Calculated properties

Calculations on Sr8N4S (space group F-43m) with DFT-HSE06 yield a computed direct band gap of 1.06 eV and a computed electronic band gap Eg with SOC included of 1.06 eV.
Calculations on BaSiO3 (space group P63/mmc) with DFT-HSE06 yield a computed direct band gap of 6.98 eV and a computed electronic band gap Eg with SOC included of 6.73 eV.
With GW (G0W0 from r²SCAN), we obtain for LaAuO3 (space group Pbcm) a computed direct band gap of 3.69 eV, a QP renormalization factor Z_VBM of 0.75, a CBM quasiparticle weight Z of 0.77, a computed electronic band gap Eg with SOC included of 3.64 eV and a computed minimum direct band gap with spin-orbit coupling of 3.64 eV.
With GW (G0W0 from r²SCAN), we obtain for MgAlBO4 (space group Pnma) a computed direct band gap of 10.05 eV, a QP renormalization factor Z_VBM of 0.82 and a CBM quasiparticle weight Z of 0.87.
With DFT-HSE06, we obtain for LiCoAsO4 (space group Pnma) a computed direct band gap of 3.94 eV.
Calculations on Au4Br3Cl (space group Cmm2) with DFT-HSE06 yield a computed direct band gap of 2.54 eV, a computed electronic band gap Eg with SOC included of 2.50 eV and a computed minimum direct band gap with spin-orbit coupling of 2.50 eV.
Calculations on K3AgPb2O6 (space group C2/m) with DFT-HSE06 yield a computed direct band gap of 1.42 eV, a computed electronic band gap Eg with SOC included of 1.28 eV and a computed minimum direct band gap with spin-orbit coupling of 1.42 eV.
Calculations on Cu2KCs3Cl6 (space group P-3m1) with DFT-HSE06 yield a computed direct band gap of 3.71 eV and a computed electronic band gap Eg with SOC included of 3.64 eV.
With DFT-HSE06, we obtain for K7O2I3 (space group Cmmm) a computed direct band gap of 2.35 eV, a computed electronic band gap Eg with SOC included of 2.35 eV and a computed minimum direct band gap with spin-orbit coupling of 2.35 eV.
With DFT-HSE06, we obtain for TiZnCsOF5 (space group Imma) a computed direct band gap of 4.99 eV, a computed electronic band gap Eg with SOC included of 4.98 eV, a density of 4.20 g/cm³ and an energy above the convex hull of competing phases of 22 meV atom⁻¹.
As measured, AlAs (zincblende, F-43m) has a smallest direct gap of 2.95 eV (300 K). Calculations on wurtzite aluminum arsenide with DFT-HSE06 yield a computed direct band gap of 2.57 eV.
With r²SCAN+rVV10, we obtain for Pu2Fr3Cl8 (space group P-1) a computed direct band gap of 0.23 eV and a computed electronic band gap Eg with SOC included of 0.22 eV.
Experimentally, ZrNCl (R-3m) has a smallest direct gap of 3.4 eV (at an unstated temperature, by optical absorption) and a band gap of 2.5 eV. Calculations on beta-zirconium nitride chloride with DFT-HSE06 yield a computed direct band gap of 3.18 eV and a computed electronic band gap Eg with SOC included of 2.73 eV.
Calculations on Tl2TeO2F4 (space group C2/m) with DFT-HSE06 yield a computed direct band gap of 4.38 eV, a computed electronic band gap Eg with SOC included of 4.02 eV and a computed minimum direct band gap with spin-orbit coupling of 4.30 eV.
Calculations on SrHCl3 (space group P21/c) with DFT-r2SCAN yield a computed direct band gap of 6.29 eV.
Calculations on C2/c ferrous metasilicate clinopyroxene with r²SCAN+U yield a computed direct band gap of 2.60 eV.
With DFT-HSE06, we obtain for V2Cu3Bi4O14 (space group P-1) a computed direct band gap of 3.63 eV and a computed electronic band gap Eg with SOC included of 3.54 eV.
Calculations on Cu2RuO5 (space group C2/m) with DFT-HSE06 yield a computed direct band gap of 1.82 eV.
Calculations on TlSn2P3O12 (space group R-3c) with DFT-HSE06 yield a computed direct band gap of 5.05 eV, a computed electronic band gap Eg with SOC included of 5.03 eV and a computed minimum direct band gap with spin-orbit coupling of 5.05 eV.
Calculations on UPbF7 (space group P-1) with r²SCAN+rVV10 yield a computed direct band gap of 2.04 eV and a computed electronic band gap Eg with SOC included of 1.74 eV.
Measurements on BaZnOS (Cmcm) find a band gap of 3.9 eV (powder, diffuse reflectance). With GW (G0W0 from r²SCAN), we obtain for BaZnOS (space group Cmcm) a computed direct band gap of 4.19 eV, a QP renormalization factor Z_VBM of 0.78, a CBM quasiparticle weight Z of 0.83, a computed electronic band gap Eg with SOC included of 3.98 eV and a computed minimum direct band gap with spin-orbit coupling of 4.19 eV.
With DFT-HSE06, we obtain for Cs4Cl3F (space group Cmmm) a computed direct band gap of 6.14 eV and a computed electronic band gap Eg with SOC included of 6.12 eV.
With DFT-HSE06, we obtain for SrRb2Br4 (space group Pbam) a computed direct band gap of 5.46 eV, a computed electronic band gap Eg with SOC included of 5.33 eV and a computed minimum direct band gap with spin-orbit coupling of 5.33 eV.
Calculations on K2AsS3 (space group P21/c) with DFT-HSE06 yield a computed direct band gap of 3.05 eV.